Task: estimate the r²SCAN result for Sc2CoAl4Ge2 [I4/mmm, #139].
Answer: Fermi-level density of states 0.22 per eV per atom

Q: What does r²SCAN give for Sr2ZnCoO2Se2 [P3m1, #156] (at 300 kelvin)?
A: The κ-weighted median phonon group velocity for transport along the least conductive direction is 1.8 km/s and the median relaxation time of heat-carrying phonons along the lowest-κ direction is 13 ps.

Task: estimate the r2SCAN+rVV10 result for amorphous HfO2-Ta2O5-SiO2 (20.8 mol% SiO2 and 15.6 mol% Ta2O5, balance HfO2) (remark: a learned potential made the glass).
Answer: electronic dielectric constant εel 3.84 and ε(0) 14.5

Task: estimate the r²SCAN result for Ca3Ni2Ge3 [Cmcm].
Answer: Ca 3d partial density of states at the Fermi level per eV per Ca atom 0.42, Ni 3d partial density of states at the Fermi level per eV per Ni atom 0.73, Ge 4s partial density of states at the Fermi level per eV per Ge atom 0.032 and Ge 4p partial density of states at the Fermi level per eV per Ge atom 0.66

Task: estimate the r²SCAN result for KBaTi4Si8O24 [C2/m, #12].
Answer: ρ 3.51 g/cm^3, decomposition energy (negative if stable) 67 meV per atom, cohesive energy (E_coh) 6.37 eV per atom and N(EF) 0.18 per eV per atom

Q: What does GGA-PBEsol give for MgHgZn2Te4 [I-4]?
A: The θD from the mean sound velocity is 183.3 K.

Q: What does r2SCAN+rVV10 give for La4N2Te3 [C2/m, #12]?
A: The Pugh's ratio B/G is 1.94, the P-wave velocity VP is 3.61 km/s, the shear-wave speed cs is 1.99 km/s, the mean sound velocity vm is 2.22 km/s, the ΘD is 216 K and the minimum lattice thermal conductivity κ_min is 0.45 W/(m·K).

Q: What does r²SCAN give for Hf2Ta5Fe6 [R-3m, #166]?
A: The stiffness matrix element C11 is 305 GPa, the stiffness matrix element C12 is 93.2 GPa, the stiffness matrix element C13 is 109 GPa, the stiffness matrix element C33 is 282 GPa, the stiffness matrix element C44 is 69.3 GPa and the stiffness matrix element C14 is -0.7 GPa.

Task: estimate the r²SCAN result for K2CdGe2O6 [C222_1, #20].
Answer: mean atoms-in-molecules (AIM) basin volume for K 21.0 Å^3, mean atoms-in-molecules (AIM) basin volume for Cd 18.4 Å^3, mean atoms-in-molecules (AIM) basin volume for Ge 8.0 Å^3 and mean atoms-in-molecules (AIM) basin volume for O 17.8 Å^3

Task: estimate the r²SCAN result for Ni4Zn5 [I4/mmm, #139].
Answer: CIELAB lightness 77, CIE a* 0.00, CIE 1976 b* coordinate 7 and chroma (C*ab) 7

Q: What does r²SCAN give for CsRh4GeSiAs [P4/nmm]?
A: The formation energy per atom is -0.64 eV per atom.

Task: estimate the r²SCAN result for SrRu4B4 [P4_2/n, #86].
Answer: calculated bandgap 0.00 eV

Q: What does r²SCAN give for Ba3PtZn2 [Pnma, #62]?
A: The formation energy per atom is -0.43 eV per atom.

Task: estimate the r2SCAN+rVV10 result for C14H10BrN3O3 [P1].
Answer: average volume per atom 10.5 A^3/atom
Experimentally, C14H10BrN3O3 (P1) has a volume of 11.27 Å³/atom (298 K, diffraction).

Q: What does r²SCAN give for ThZn3 [P63/mmc]?
A: The average volume per atom is 19.9 A^3/atom.

Task: estimate the r²SCAN result for ZrTi6Sb6 [P6/mmm, #191].
Answer: Zr 4d orbital occupancy per atom 3.3, EF-referenced center of mass of the occupied Zr 4d partial DOS -2.31 eV, Ti 3d orbital occupancy per atom 3.1, EF-referenced center of mass of the occupied Ti 3d partial DOS -1.88 eV, Sb 5s orbital occupancy per atom 1.6 and EF-referenced center of mass of the occupied Sb 5s partial DOS -10.35 eV

Task: estimate the r2SCAN+rVV10 result for Ge5Te6 [C2/m, #12].
Answer: stiffness matrix element C11 73.2 GPa, stiffness matrix element C12 30.0 GPa, stiffness matrix element C13 39.3 GPa, stiffness matrix element C22 61.1 GPa, stiffness matrix element C23 30.5 GPa and stiffness matrix element C33 64.9 GPa

Q: What does r2SCAN+SOC give for BiTeO4 [C2, #5]?
A: The spin-orbit-induced spin splitting in the valence band is 6 meV, the spin-splitting parameter α of the valence band is 0.21 eV Å, the energy separation of the spin-split conduction bands is 0.00 meV and the conduction-band spin-splitting coefficient α is 0.13 eV Å.

Task: estimate the r2SCAN+rVV10 result for MnAl2Te4 [I-42m] (at 600 K).
Answer: κL along a in a single 100 nm grain 2.6 W/(m·K), intragranular κ_lat along the b axis (grain size 100 nm) 2.6 W/(m·K) and intragrain lattice thermal conductivity along c for a grain size of 100 nm 1.2 W/(m·K)

Q: What does r²SCAN give for WFe5 [F-43m]?
A: The DOS(EF) (with SOC) is 0.97 per eV per atom and the E_coh (SOC) is 4.93 eV per atom.

Q: What does r²SCAN give for Fe3PdP4 [Pm, #6]?
A: The Fe 3d partial density of states at the Fermi level per eV per Fe atom is 0.28, the Pd 4d partial density of states at the Fermi level per eV per Pd atom is 0.070 and the P 3p partial density of states at the Fermi level per eV per P atom is 0.083.

Q: What does r2SCAN+rVV10 with HSE06 band edges give for the point defect Cd_Ag in stannite Ag2CdGeSe4 [I-42m, #121] (under the most favorable growth conditions for the defect) (remark: further charges may be stable)?
A: The formation energy with the Fermi level at midgap is 0.04 eV.

Task: estimate the GGA-PBEsol result for ScPtCuZn [F-43m].
Answer: formation energy per atom -0.61 eV per atom

Task: estimate the HSE result for LiGd2MoO6 [C2/m, #12].
Answer: calculated direct band gap 1.90 eV

Task: estimate the r2SCAN with HSE06 band edges result for the point defect Al_Ca in CaAl2O4-II (4e (0.0, 0.21, 0.13)).
Answer: zero-phonon transition energy for hole capture by the q = 0 defect 5.39 eV, Franck–Condon relaxation energy on hole trapping by the 0 charge state 1.73 eV, mean phonon energy ħω for hole capture at q = 0 62 meV, Huang–Rhys factor (lower bound) for hole capture in the 0 charge state 27.8, crossing-point barrier for nonradiative multiphonon hole capture by the center in charge state 0 1.94 eV and vertical emission energy for radiative hole capture by the 0 state 3.66 eV

Q: What does r²SCAN give for Na3Cr2NpSe6 [C2/m]?
A: The electron effective mass me* at 2° to [101] is 1.0 mₑ, the effective electron mass in the b direction is 1.9 mₑ and the electron effective mass me* at 3° to [10−1] is 3.3 mₑ.

Q: What does an optimally tuned hybrid with spin-orbit coupling give for CsSnI3 [Pnma, #62] (cell and ions relaxed in r2SCAN+rVV10) (remark: it relaxed far from the starting structure)?
A: The calculated bandgap is 1.14 eV.

Q: What does r²SCAN give for MgSn(BO3)2 [R-3]?
A: The Mg-projected ⟨ωph⟩ is 306 cm-1, the Sn-projected ⟨ωph⟩ is 209 cm-1, the B-projected ⟨ωph⟩ is 909 cm-1 and the O-projected ⟨ωph⟩ is 536 cm-1.

Q: What does r²SCAN give for Ba2Au6SnSi [R-3m, #166]?
A: The Ba 5p orbital occupancy per atom is 6.0, the EF-referenced center of mass of the occupied Ba 5p partial DOS is -14.32 eV, the Au 5d orbital occupancy per atom is 9.7, the EF-referenced center of mass of the occupied Au 5d partial DOS is -4.87 eV, the Sn 5s orbital occupancy per atom is 1.6 and the EF-referenced center of mass of the occupied Sn 5s partial DOS is -8.10 eV.

Q: What does DFT-LDA give for Ta2Si [I4/mcm, #140] (remark: without LO-TO splitting)?
A: The highest Γ-point phonon frequency is 449 cm-1.

Q: What does r2SCAN+U give for LiPbCrCl6 [P-31c, #163]?
A: The paramagnetic Curie–Weiss temperature is -3.1 K.

Task: estimate the r²SCAN result for BaScCo3 [C2/m] (remark: the magnetic order is undecided).
Answer: magnetic moment 0.79 μB per atom